First-principles data

Calculations on NiSi (Pmmn) with DFT-r2SCAN yield an ωp of 5.1 eV, a root mean square electron velocity on the Fermi surface of 0.67 ×10⁶ m/s, a logarithmic moment ωln of the Eliashberg function of 22 meV, an α²F(ω)/ω-weighted RMS phonon energy of 29 meV, a product λ⟨ω²⟩ of electron-phonon coupling strength and mean-square phonon energy of 170 meV² and a median phonon energy weighted by α²F(ω)/ω of 22 meV. Experimentally, NiSi (Pnma) has a plasma energy of 3.8 eV (Drude fit to optical constants).
With r2SCAN+rVV10, we obtain for NiS₂C₂N₂ (C2/m) (T/K = 300) a Λ_median of heat-carrying phonons of 35 nm, a median velocity of the phonons responsible for heat conduction of 3.4 km/s and a τ_median of heat-conducting phonons of 7.8 ps.
With r2SCAN+rVV10, we obtain for TaB(111) [Cmcm] deposited on LaAlO₃(101̄4) [R3̄c] a minimum atom–atom distance between film and substrate of 2.00 Å and an interface dipole potential step ΔV of 0.87 eV.
Calculations on MnAg₂SbSe₄ (Pmn2₁) with r2SCAN+rVV10 yield a magnitude of the Mn spin magnetic moment with spin-orbit coupling of 4.08 μ_B and a net spin moment with SOC of 4.09 μB per formula unit.